Simulation summary

[revPBE] MoSi2-type Ti2Pd, -1.5% biaxial strain in the (001) plane: volume per atom = 16.4 Å³/atom; vs expt.: unstrained Ti2Pd (I4/mmm): volume 16.00 Å³/atom (diffraction)
[DFT-r2SCAN] lithium gallium fluoride (LiGaF4) (Cmmm), no spin: volume per atom = 10.4 Å³/atom